First-principles data

Compound  Symmetry  Case  lab value  Theory  Result
cubic Mg7Sb  Fm-3m, cubic  -  -  r2SCAN  calculated fundamental gap including spin–orbit effects 0.00 eV
hexagonal Y3Mg3IrPtCu  P-6, hexagonal  -  -  r2SCAN  calculated fundamental gap including spin–orbit effects 0.00 eV
rhombohedral Bi10Te3  R-3m, rhombohedral  -  -  r²SCAN+rVV10  calculated fundamental gap including spin–orbit effects 0.00 eV
rhombohedral SrIr  R-3m, rhombohedral  -  -  r²SCAN+rVV10  calculated fundamental gap including spin–orbit effects 0.00 eV
Rh0.5Al1.5O3  R-3c, rhombohedral  random solid solution  -  HSE06  calculated fundamental gap including spin–orbit effects 3.78 eV
trigonal AgInSe2 (silver indium diselenide)  P3m1, trigonal  -  AgInSe2 (chalcopyrite, I-42d): band gap 1.24 eV (300 K)  HSE06  calculated fundamental gap including spin–orbit effects 0.00 eV
Cu2CdSi0.375Ge0.625S4  Pmn21, orthorhombic  random solid solution  -  HSE06  calculated fundamental gap including spin–orbit effects 1.88 eV; calculated bowing parameter b of the energy gap 0.14 eV
Cd0.25Zn0.75S  P63mc  random alloy  Cd0.25Zn0.75S (alloy, P63mc): band gap 3.2 eV (film, optical absorption)  HSE06  calculated fundamental gap including spin–orbit effects 3.03 eV; calculated bowing parameter b of the energy gap 0.74 eV
tetragonal PtCu6Ag  P4/mmm, tetragonal  -  -  r2SCAN  calculated fundamental gap including spin–orbit effects 0.00 eV
FrMn5Te8  C2/m  -  -  r²SCAN+rVV10  calculated fundamental gap including spin–orbit effects 0.00 eV
monoclinic Ca3ScHf2As6  C2/m, monoclinic  -  -  r2SCAN  calculated fundamental gap including spin–orbit effects 0.00 eV
Na4ScRh3O8  R-3m  -  -  HSE06  calculated fundamental gap including spin–orbit effects 3.16 eV
orthorhombic Pd5PtBi2  Pbam, orthorhombic  -  -  r2SCAN  calculated fundamental gap including spin–orbit effects 0.00 eV
orthorhombic Mg2Pt4Al3  Cmce, orthorhombic  -  -  r2SCAN  calculated fundamental gap including spin–orbit effects 0.00 eV
cubic HfNbV4  F-43m, cubic  -  -  r2SCAN  calculated fundamental gap including spin–orbit effects 0.00 eV
Cu2ZnSi0.125Sn0.875S4  Pmn21, orthorhombic  random solid solution  -  HSE06  calculated fundamental gap including spin–orbit effects 1.35 eV; calculated bowing parameter b of the energy gap 0.55 eV
MgIn4Sn3  Immm  -  -  r2SCAN  calculated fundamental gap including spin–orbit effects 0.00 eV
LaBi2Sb  P4/mmm  -  -  r²SCAN+rVV10  calculated fundamental gap including spin–orbit effects 0.00 eV
monoclinic SrSbAs  Cm, monoclinic  -  -  HSE06  calculated fundamental gap including spin–orbit effects 0.00 eV
monoclinic PbZn31Te32  Pm, monoclinic  -  -  HSE06  calculated fundamental gap including spin–orbit effects 1.43 eV
trigonal Ca2IrZn6  P-3m1, trigonal  -  -  r2SCAN  calculated fundamental gap including spin–orbit effects 0.00 eV
orthorhombic V3W3Al2  Pmm2, orthorhombic  -  -  r2SCAN  calculated fundamental gap including spin–orbit effects 0.00 eV
tetragonal BiMg30CoO32  P4/mmm, tetragonal  -  -  r²SCAN+U  calculated fundamental gap including spin–orbit effects 1.64 eV
monoclinic YTe2  C2/m, monoclinic  -  -  r²SCAN+rVV10  calculated fundamental gap including spin–orbit effects 0.00 eV